DFT results

antifluorite Na2S (Fm-3m) was studied in PET-OMAD-S (machine-learned potential), where its mean atomic volume equals 23.0 Å³ per atom. As measured, it has a volume of 23.39 Å³/atom (diffraction).

TiHfV2N4 (P3m1, trigonal) was studied in optB88-vdW, where its mean atomic volume equals 11.5 Å³ per atom.

Within GGA-PBEsol, CoPtNi3Al3 (P4mm) is found to have a mean atomic volume of 11.8 Å³ per atom.

Within optPBE-vdW, Hf2CSb (P63/mmc) is found to have a mean atomic volume of 17.7 Å³ per atom.

Within r²SCAN, AgAu5Sn (C2/c, monoclinic) is found to have a mean atomic volume of 18.9 Å³ per atom.

CsRb2IrBr6 (Pmmn, orthorhombic) was studied in r²SCAN+rVV10, where its mean atomic volume equals 38.9 Å³ per atom.

Within r²SCAN, B32 LiCd is found to have a mean atomic volume of 18.6 Å³ per atom.

fluorite-type HgF2 was studied in HSEsol, where its mean atomic volume equals 13.8 Å³ per atom. In experiments on it, the volume is 14.17 Å³/atom (diffraction).